First-principles data

| formula | symmetry | theory | result | observed |
|---|---|---|---|---|
| VMoGe$_4$ | C2/m | r²SCAN | distance to the convex hull 92 meV atom⁻¹; cohesive energy of the solid 4.40 eV atom⁻¹; DOS(E$_F$) 0.24 per eV per atom; γ$_{bare}$ 3.36 mJ/(mol K²); mass per unit volume 8.17 g/cm^3 | - |
| SnIrO$_4$ | Cmmm | r²SCAN | distance to the convex hull 94 meV atom⁻¹; cohesive energy of the solid 4.94 eV atom⁻¹; DOS(E$_F$) 0.14 per eV per atom; γ$_{bare}$ 1.92 mJ/(mol K²); mass per unit volume 9.04 g/cm^3; E$_{form}$ (SOC) -1.330 eV atom⁻¹ | - |
| CrMo2Te2Se4 | Pc | r²SCAN+rVV10 | distance to the convex hull 78 meV atom⁻¹; cohesive energy of the solid 4.06 eV atom⁻¹; DOS(E$_F$) 0.06 per eV per atom; γ$_{bare}$ 1.26 mJ/(mol K²); mass per unit volume 6.76 g/cm^3; E$_{form}$ (SOC) -0.548 eV atom⁻¹ | - |
| La$_2$YPt | Pnma | r²SCAN | distance to the convex hull 35 meV atom⁻¹; cohesive energy of the solid 5.11 eV atom⁻¹; DOS(E$_F$) 1.08 per eV per atom; γ$_{bare}$ 10.20 mJ/(mol K²); mass per unit volume 7.43 g/cm^3; E$_{form}$ (SOC) -0.683 eV atom⁻¹ | - |
| Pd$_5$AgP | P4/mmm | r²SCAN | distance to the convex hull 6 meV atom⁻¹; cohesive energy of the solid 4.15 eV atom⁻¹; DOS(E$_F$) 0.38 per eV per atom; γ$_{bare}$ 6.30 mJ/(mol K²); mass per unit volume 10.42 g/cm^3 | - |
| Ba8PdAgAu2 | P2/m | r²SCAN | distance to the convex hull 14 meV atom⁻¹; cohesive energy of the solid 2.94 eV atom⁻¹; DOS(E$_F$) 0.79 per eV per atom; γ$_{bare}$ 22.2 mJ/(mol K²); mass per unit volume 4.84 g/cm^3; E$_{form}$ (SOC) -0.427 eV atom⁻¹ | - |
| ZrNi$_9$Zn$_2$ | R-3m | r²SCAN | distance to the convex hull 95 meV atom⁻¹; cohesive energy of the solid 4.36 eV atom⁻¹; DOS(E$_F$) 0.78 per eV per atom; γ$_{bare}$ 22.2 mJ/(mol K²); mass per unit volume 8.56 g/cm^3 | - |
| Li3PuTi2Se6 | C2/m | r²SCAN | distance to the convex hull 33 meV atom⁻¹; cohesive energy of the solid 4.21 eV atom⁻¹; DOS(E$_F$) 0.17 per eV per atom; γ$_{bare}$ 4.7 mJ/(mol K²); mass per unit volume 5.54 g/cm^3; E$_{form}$ (SOC) -1.498 eV atom⁻¹ | - |
| Y$_3$MgN | Pmmm | r²SCAN | distance to the convex hull 72 meV atom⁻¹; cohesive energy of the solid 4.53 eV atom⁻¹; DOS(E$_F$) 0.61 per eV per atom; γ$_{bare}$ 7.15 mJ/(mol K²); mass per unit volume 4.27 g/cm^3 | - |
| Ca$_2$Cu$_3$Ge$_5$ | Ibam | r²SCAN | distance to the convex hull 56 meV atom⁻¹; cohesive energy of the solid 3.86 eV atom⁻¹; DOS(E$_F$) 0.23 per eV per atom; γ$_{bare}$ 5.4 mJ/(mol K²); mass per unit volume 5.88 g/cm^3 | - |
| Np$_2$C$_3$ | I-43d | r²SCAN | distance to the convex hull 0.0 meV atom⁻¹; cohesive energy of the solid 6.62 eV atom⁻¹; DOS(E$_F$) 0.42 per eV per atom; γ$_{bare}$ 5.00 mJ/(mol K²); mass per unit volume 12.14 g/cm^3; E$_{form}$ (SOC) -0.301 eV atom⁻¹ | density 12.785 g/cm³ (X-ray) |
| Ba$_3$Ga$_2$SnSi | Imm2 | r²SCAN | distance to the convex hull 23 meV atom⁻¹; cohesive energy of the solid 3.45 eV atom⁻¹; DOS(E$_F$) 0.33 per eV per atom; γ$_{bare}$ 5.39 mJ/(mol K²); mass per unit volume 5.04 g/cm^3; E$_{form}$ (SOC) -0.636 eV atom⁻¹ | - |
| LiBaHgF$_6$ | P312 | r²SCAN | distance to the convex hull 76 meV atom⁻¹; cohesive energy of the solid 3.64 eV atom⁻¹; DOS(E$_F$) 0.79 per eV per atom; γ$_{bare}$ 16.74 mJ/(mol K²); mass per unit volume 5.18 g/cm^3; E$_{form}$ (SOC) -2.609 eV atom⁻¹ | - |
| Zr$_6$PdIn$_2$ | P-62m | r²SCAN | distance to the convex hull 37 meV atom⁻¹; cohesive energy of the solid 5.15 eV atom⁻¹; DOS(E$_F$) 0.90 per eV per atom; γ$_{bare}$ 19.08 mJ/(mol K²); mass per unit volume 7.33 g/cm^3 | - |
| MnRh$_{14}$Zn | Amm2 | r²SCAN | distance to the convex hull 44 meV atom⁻¹; cohesive energy of the solid 5.13 eV atom⁻¹; DOS(E$_F$) 1.19 per eV per atom; γ$_{bare}$ 45.0 mJ/(mol K²); mass per unit volume 11.8 g/cm^3 | - |
| Ag$_5$In$_3$ | Cmmm | r²SCAN | distance to the convex hull 41 meV atom⁻¹; cohesive energy of the solid 2.71 eV atom⁻¹; DOS(E$_F$) 0.30 per eV per atom; γ$_{bare}$ 5.68 mJ/(mol K²); mass per unit volume 9.53 g/cm^3 | - |
| V$_6$AlP | Pm-3 | r²SCAN | distance to the convex hull 74 meV atom⁻¹; cohesive energy of the solid 4.81 eV atom⁻¹; DOS(E$_F$) 1.11 per eV per atom; γ$_{bare}$ 21.04 mJ/(mol K²); mass per unit volume 5.84 g/cm^3 | - |
| SrCu2Zn2 | C2/c | r²SCAN | distance to the convex hull 54 meV atom⁻¹; cohesive energy of the solid 2.64 eV atom⁻¹; DOS(E$_F$) 0.42 per eV per atom; γ$_{bare}$ 4.95 mJ/(mol K²); mass per unit volume 5.88 g/cm^3 | - |
| fluorite-type CuAl$_2$ | Fm-3m | r²SCAN | distance to the convex hull 0.0 meV atom⁻¹; cohesive energy of the solid 3.90 eV atom⁻¹; DOS(E$_F$) 0.27 per eV per atom; γ$_{bare}$ 1.92 mJ/(mol K²); mass per unit volume 4.14 g/cm^3 | CuAl2 (I4/mcm): density 4.35 g/cm³ |
| ZrTi$_2$Al$_5$ | I4/mmm | r²SCAN | distance to the convex hull 7 meV atom⁻¹; cohesive energy of the solid 4.64 eV atom⁻¹; DOS(E$_F$) 0.52 per eV per atom; γ$_{bare}$ 9.76 mJ/(mol K²); mass per unit volume 4.02 g/cm^3 | - |
| Y$_4$Nb$_2$Zn$_3$C$_3$ | C2/c | r²SCAN | distance to the convex hull 65 meV atom⁻¹; cohesive energy of the solid 5.17 eV atom⁻¹; DOS(E$_F$) 0.50 per eV per atom; γ$_{bare}$ 14.0 mJ/(mol K²); mass per unit volume 5.87 g/cm^3 | - |
| CrTeS | R-3m | r²SCAN+rVV10 | distance to the convex hull 119 meV atom⁻¹; cohesive energy of the solid 3.71 eV atom⁻¹; DOS(E$_F$) 0.36 per eV per atom; γ$_{bare}$ 2.55 mJ/(mol K²); mass per unit volume 5.29 g/cm^3; E$_{form}$ (SOC) -0.596 eV atom⁻¹ | - |
| Ti$_3$TaMn$_8$ | P3m1 | r²SCAN | distance to the convex hull 0.0 meV atom⁻¹; cohesive energy of the solid 4.11 eV atom⁻¹; DOS(E$_F$) 0.47 per eV per atom; γ$_{bare}$ 13.3 mJ/(mol K²); mass per unit volume 7.44 g/cm^3; E$_{form}$ (SOC) -0.124 eV atom⁻¹ | - |
| NiCoS$_4$ | P2/m | r²SCAN+rVV10 | distance to the convex hull 97 meV atom⁻¹; cohesive energy of the solid 4.09 eV atom⁻¹; DOS(E$_F$) 0.26 per eV per atom; γ$_{bare}$ 3.72 mJ/(mol K²); mass per unit volume 4.51 g/cm^3 | - |
| Sc$_6$Ni$_2$As | Immm | r²SCAN | distance to the convex hull 87 meV atom⁻¹; cohesive energy of the solid 4.54 eV atom⁻¹; DOS(E$_F$) 0.82 per eV per atom; γ$_{bare}$ 17.28 mJ/(mol K²); mass per unit volume 4.35 g/cm^3 | - |
| YBi2Cu2O4Se2 | I4/mmm | r²SCAN+rVV10 | distance to the convex hull 0.0 meV atom⁻¹; cohesive energy of the solid 4.72 eV atom⁻¹; DOS(E$_F$) 0.20 per eV per atom; γ$_{bare}$ 5.2 mJ/(mol K²); mass per unit volume 7.80 g/cm^3; E$_{form}$ (SOC) -1.503 eV atom⁻¹ | Sommerfeld coefficient 3.6 mJ/(mol K²) (in a sample slightly short of selenium, at a low temperature, from the heat capacity, on a polycrystal) |
| Au$_4$InSn$_2$Bi | I4/mmm | r²SCAN | distance to the convex hull 58 meV atom⁻¹; cohesive energy of the solid 3.20 eV atom⁻¹; DOS(E$_F$) 0.38 per eV per atom; γ$_{bare}$ 7.28 mJ/(mol K²); mass per unit volume 11.84 g/cm^3; E$_{form}$ (SOC) -0.069 eV atom⁻¹ | - |
| Y4ScCu5 | P4/mmm | r²SCAN | distance to the convex hull 24 meV atom⁻¹; cohesive energy of the solid 4.22 eV atom⁻¹; DOS(E$_F$) 0.55 per eV per atom; γ$_{bare}$ 13.0 mJ/(mol K²); mass per unit volume 5.97 g/cm^3 | - |
| La$_2$AgZn$_4$Al$_3$ | P-4m2 | r²SCAN | distance to the convex hull 39 meV atom⁻¹; cohesive energy of the solid 3.16 eV atom⁻¹; DOS(E$_F$) 0.39 per eV per atom; γ$_{bare}$ 9.2 mJ/(mol K²); mass per unit volume 5.98 g/cm^3 | - |
| SrCeI$_4$ | C2/c | r²SCAN | distance to the convex hull 0.0 meV atom⁻¹; cohesive energy of the solid 3.57 eV atom⁻¹; DOS(E$_F$) 0.70 per eV per atom; γ$_{bare}$ 9.90 mJ/(mol K²); mass per unit volume 5.07 g/cm^3; E$_{form}$ (SOC) -1.750 eV atom⁻¹ | - |
| Ca$_4$Y$_3$ScSe$_8$ | R-3m | r²SCAN | distance to the convex hull 30 meV atom⁻¹; cohesive energy of the solid 4.93 eV atom⁻¹; DOS(E$_F$) 0.43 per eV per atom; γ$_{bare}$ 16.2 mJ/(mol K²); mass per unit volume 4.71 g/cm^3 | - |
| Sc$_2$Ru$_3$In | Cmmm | r²SCAN | distance to the convex hull 38 meV atom⁻¹; cohesive energy of the solid 5.31 eV atom⁻¹; DOS(E$_F$) 0.89 per eV per atom; γ$_{bare}$ 12.66 mJ/(mol K²); mass per unit volume 8.62 g/cm^3 | - |